First-principles data

monoclinic Al2GaScS6 (space group C2/c)
functional: r²SCAN
rms displacement at 298 K (Sc, a): 0.115 Å
rms displacement at 298 K (Sc, b): 0.092 Å
rms displacement at 298 K (Sc, c): 0.089 Å
rms displacement at 298 K (Ga, a): 0.149 Å
rms displacement at 298 K (Ga, b): 0.142 Å
rms displacement at 298 K (Ga, c): 0.105 Å

monoclinic MnMgRbBr5 (space group C2/c)
functional: r²SCAN+U+rVV10
field gradient Vzz (Rb): 3.64 ×10²¹ V/m²
field gradient's asymmetry (Rb): 0.38
quadrupole coupling size (Rb): 11.7 MHz
highest NQR line (Rb): 6.01 MHz
field gradient Vzz (Mg): -1.26 ×10²¹ V/m²
field gradient's asymmetry (Mg): 0.65

SrCoCmO4 (space group I4mm)
functional: r²SCAN+U
sizes of spin moments (with spin-orbit coupling, Cm): 6.22 μB

monoclinic Zn4PdNi (space group C2/m)
functional: r²SCAN
elastic constant (C11): 188 GPa
elastic constant (C12): 138 GPa
elastic constant (C13): 93.2 GPa
elastic constant (C22): 163 GPa
elastic constant (C23): 124 GPa
elastic constant (C33): 202 GPa

Pd4AuIn (space group C2/m)
functional: r²SCAN
mean Bader charge (Pd): -0.15 e
mean Bader charge (Au): -0.27 e
mean Bader charge (In): 0.89 e

alpha-stannous sulfide, temperature: 300 K
functional: r²SCAN+rVV10
lattice thermal conductivity (a): 1.4 W/(m K)
lattice thermal conductivity (b): 3.9 W/(m K)
lattice thermal conductivity (c): 2.4 W/(m K)
experimental value: thermal conductivity = 3.03 W/(m K) (single crystal, 298 K, lattice part, before Se alloying), thermal conductivity = 1.918 W/(m K) (polycrystal, 99% dense, 323 K, total conductivity from thermal diffusivity)

monoclinic ordered Hg0.4Zn0.6Se0.6Te0.4 (space group Cm), Mg replacing Zn (Mg_Zn) (site 1 of 3), 1 in every 9 substituted
functional: r²SCAN
substitution energy: -0.91 eV

V3Ba5O12F apatite
functional: r²SCAN
isochoric specific heat at 298 K: 0.394 J/(g K)

orthorhombic Ga6PtRu5 (space group Immm)
functional: r²SCAN
electrons per atom (filled shells, Ru 4d): 7.5
band centre from the Fermi level (filled shells, Ru 4d): -2.02 eV
electrons per atom (filled shells, Pt 5d): 8.9
band centre from the Fermi level (filled shells, Pt 5d): -3.82 eV
electrons per atom (filled shells, Ga 4s): 0.9
band centre from the Fermi level (filled shells, Ga 4s): -7.58 eV

cubic AlCuBa (space group P213)
functional: r²SCAN
unscreened plasma energy of free electrons: 1.58 eV
lowest plasmon: 10.03 eV
plasmonic quality −ε1/ε2 at 633 nm: 0.29
sunlight absorbed by an opaque piece: 42 %
daylight through a 10 nm film: 26 %
mean interband ε2 from 800 to 2500 nm: 33

orthorhombic CrSr3O6 (space group Cmc21)
functional: r²SCAN
formation energy: -2.64 eV/atom

tetragonal ordered BaMg2Ge0.5Si1.5 (space group P-4m2)
functional: r²SCAN
electrons per atom (filled shells, Ba 5p): 6.0
band centre from the Fermi level (filled shells, Ba 5p): -13.43 eV
electrons per atom (filled shells, Ge 4s): 1.8
band centre from the Fermi level (filled shells, Ge 4s): -8.10 eV
electrons per atom (filled shells, Ge 4p): 3.6
band centre from the Fermi level (filled shells, Ge 4p): -2.13 eV

Ti(0001)/InTaO4(010) (wolframite type)
functional: r²SCAN+rVV10
spacing: 1.12 Å

tetragonal ScZn2PN4 (space group I-4)
functional: GGA-PBEsol
elastic Debye temperature: 567.8 K

monoclinic CsOF8P (space group P21/c)
functional: r²SCAN+rVV10
density: 3.23 g/cm³
energy above competing phases: 35 meV/atom
cohesive energy: 3.53 eV/atom

tetragonal Bi2Sr5OS (space group P4/mmm)
functional: r²SCAN shifted to the HSE06 gap+SOC
calculated onset above band gap: 0.13 eV
onset of direct absorption at 10 per μm: 2.11 eV
direct absorption at 589 nm: 9.8 per μm
efficiency of an ideal solar cell 0.5 μm thick by direct absorption: 26.7 %

amorphous WO3, Zr on W's site
functional: HSE
remark: this method failed its lab check; a learned potential made the glass; the carrier often lies away from the defect
standard deviation over sites of the transition level above valence band (-2/-3): 0.12 eV

tetragonal InAgZn2Te4 (space group I-42m)
functional: GGA-PBEsol
lowest optical phonon at the zone centre (negative if imaginary): 41.30 cm⁻¹
mean lattice thermal conductivity at 300 K: 4.757 W/(m K)
lattice thermal conductivity across the c axis at 300 K: 4.820 W/(m K)
lattice thermal conductivity along the c axis at 300 K: 4.630 W/(m K)
mean lattice thermal conductivity at 300 K with a single isotope of each element: 4.803 W/(m K)

Nb15MoO40F (space group C2)
functional: r²SCAN
energy above hull: 16 meV/atom
cohesive energy: 6.64 eV/atom
density: 4.49 g/cm³
experimental value: density = 4.48 g/cm³ (directly measured)

Cs6PbS4 (space group P63mc)
functional: r²SCAN+rVV10
elastic constant (C11): 31.5 GPa
elastic constant (C12): 20.0 GPa
elastic constant (C13): 14.3 GPa
elastic constant (C33): 14.4 GPa
elastic constant (C44): 8.7 GPa

Cr2GaC MAX phase (space group P63/mmc)
functional: rMS-RPBEl
density of states within about 0.4 eV of the Fermi level: 0.780 states/eV per atom

tetragonal thorium chloride (ThCl4) (space group I41/a)
functional: r²SCAN+rVV10
shear modulus: 13.0 GPa
Young's modulus: 34.2 GPa
Poisson ratio: 0.32
density: 4.71 g/cm³
hydrostatic bulk modulus: 28.5 GPa
universal anisotropy index: 4.6
experimental value: density = 4.64 g/cm³ (tetragonal)

tetragonal Sn3GaAg4Sr2 (space group P-4m2)
functional: r²SCAN
quadrupole coupling size (Ga): 17.6 MHz
highest NQR line (Ga): 8.78 MHz

monoclinic SnCoLa2O6 (space group C2/m)
functional: r²SCAN+U
bulk modulus: 151 GPa